NbMo5 in Cmmm
functional: HSE06
remark: doubtful: the k-mesh, or the interpolation on it, may be too coarse
N(E) within ~0.2 eV of E_F: 0.439 states/eV per atom

ordered Ga₀.₇₅Al₀.₂₅P in P-43m, cubic, P_Al center
functional: r2SCAN with HSE06 band edges
photoluminescence linewidth at 300 K for recombination of a valence-band hole with the defect in charge state +1: 0.27 eV

Ti3V10O16 in Pm-3n
functional: r2SCAN+U
largest site-resolved magnetic moment: 2.05 Bohr magnetons
μ_0M_s: 0.00 T

TlRa₂BiO₆ in I4/m, tetragonal
functional: r2SCAN
Bi quadrupolar coupling magnitude: 62.6 MHz
position of the highest-frequency peak in the bismuth NQR spectrum: 10.4 MHz

Al5C3N in P63mc
functional: HSE06
calculated E_g: 1.6 eV
experiment: Al5C3N (alloy, P63/mmc): band gap = 2.2 eV

La2Pt3ZnSi4 in P-4m2
functional: r2SCAN
ρλ product along the least favorable axis: 47.7 ×10⁻¹⁶ Ω m²

Y₃Ni₇Zn₂ in R-3m, rhombohedral
functional: r2SCAN
Im ε_inter at ħω = 3 eV: 12
Im ε_inter at ħω = 5 eV: 6.4

K₃NiCl₆ in P4/mnc, tetragonal
functional: r2SCAN+U+rVV10
energy above the ground-state hull: 95 meV/atom
ρ_calc: 2.42 g cm⁻³